1. tetragonal Sc₂P₃N₇ (P-42₁m, no. 113), at a temperature of 300 K: DFT (r2SCAN) lattice thermal conductivity (a) 8.3 W/(m K), lattice thermal conductivity (b) 8.3 W/(m K), lattice thermal conductivity (c) 9.6 W/(m K)
2. hexagonal Li3Sb (P63/mmc), at 300 K: DFT (r2SCAN) lattice thermal conductivity 2.9 W/(m K), isotopically pure lattice thermal conductivity 2.9 W/(m K), lattice thermal conductivity in 100 nm grains 2.2 W/(m K), lattice thermal diffusivity 1.5 mm²/s, isochoric heat capacity 1.85 MJ/(m³ K), heat capacity weighted anharmonic linewidth percent of frequency 6.7; vs measured: Li3Sb (Fm-3m): thermal conductivity = 2 W/(m K) (polycrystal, 98% dense, 300 K, less the electrons' part, laser flash with Dulong-Petit heat capacity)